Simulation summary

HSE06 hybrid DFT predicts that AgBaTeF (space group P4/nmm) has a calculated lowest direct bandgap of 2.52 eV.

HSE06 hybrid DFT predicts that AlSb has a calculated lowest direct bandgap of 2.24 eV. In experiments on AlSb (F-43m), the smallest direct gap is 2.32 eV (zincblende, 77 K, optical).

HSE06 hybrid DFT predicts that 2H-LiNbSe2 has a calculated lowest direct bandgap of 1.76 eV, a volumetric mass density of 5.99 g/cc and an E_hull (compound itself excluded from the hull) of -53 meV per atom.

HSE06 hybrid DFT gives ErLuCl6 (space group R-3) (remark: 4f levels left out) a calculated lowest direct bandgap of 6.29 eV.

HSE06 hybrid DFT gives RhSi3As3 (space group Cm) a calculated lowest direct bandgap of 1.58 eV.

HSE06 hybrid DFT predicts that LaAg2BS4 (space group I-42m) has a calculated lowest direct bandgap of 1.02 eV.

HSE06 hybrid DFT gives AuI (space group P4_2/ncm) a calculated lowest direct bandgap of 2.61 eV.

HSE06 hybrid DFT gives ZrO2 (space group P4/n) a calculated lowest direct bandgap of 5.18 eV. Measurements on ZrO2 (monoclinic, P21/c) find a smallest direct gap of 5.3 eV (electron energy loss spectroscopy).

HSE06 hybrid DFT predicts that RbSrSb (space group P4/nmm) has a calculated lowest direct bandgap of 1.92 eV.

HSE06+D3 predicts that HfZrSeS5 (space group Pm) has a calculated lowest direct bandgap of 1.81 eV, a volumetric mass density of 5.29 g/cc and an E_hull (compound itself excluded from the hull) of 1 meV per atom.

HSE06 hybrid DFT gives Ca2SiI6 (space group R-3) a calculated lowest direct bandgap of 3.70 eV.

HSE06 hybrid DFT predicts that Cs2PO3 (space group C2/m) has a calculated lowest direct bandgap of 5.29 eV.

r2SCAN meta-GGA gives double perovskite Ca3TeO6 a calculated lowest direct bandgap of 4.62 eV.

HSE06 hybrid DFT predicts that BiAlO3 (space group Cm) has a calculated lowest direct bandgap of 3.70 eV.

HSE06 hybrid DFT predicts that BiOI (space group Pnma) has a calculated lowest direct bandgap of 2.95 eV. As measured, BiOI (P4/nmm) has a smallest direct gap of 1.94 eV (298 K, optical absorption).

r2SCAN+U+rVV10 predicts that Ag2FeBr4 (space group Pmn2_1) has a calculated lowest direct bandgap of 2.27 eV.

HSE06 hybrid DFT gives hexagonal Tb2O3 (remark: 4f levels left out) a calculated lowest direct bandgap of 6.14 eV. Experimentally, Tb2O3 (Ia-3) has a band gap of 3.8 eV (optical edge).

r2SCAN+rVV10 gives KGeBr3 (space group R-3) a calculated lowest direct bandgap of 3.63 eV.

HSE06+D3 gives LuTeCl (space group Pmmn) a calculated lowest direct bandgap of 2.00 eV, a volumetric mass density of 6.21 g/cc and an E_hull (compound itself excluded from the hull) of 46 meV per atom.

HSE06 hybrid DFT gives K4PdTeSe4 (space group Pmmm) a calculated lowest direct bandgap of 1.26 eV.

r2SCAN+U gives K2MnCl5 (space group P4/mmm) a calculated lowest direct bandgap of 1.19 eV.

r2SCAN meta-GGA predicts that K2LiAlF6 (space group P4/mmm) has a calculated lowest direct bandgap of 7.90 eV.

HSE06 hybrid DFT gives tetragonal NaBH4 (space group P4_2/nmc) a calculated lowest direct bandgap of 7.64 eV.

HSE06 hybrid DFT predicts that K2Mg2Si2O7 (space group P-31m) has a calculated lowest direct bandgap of 7.08 eV.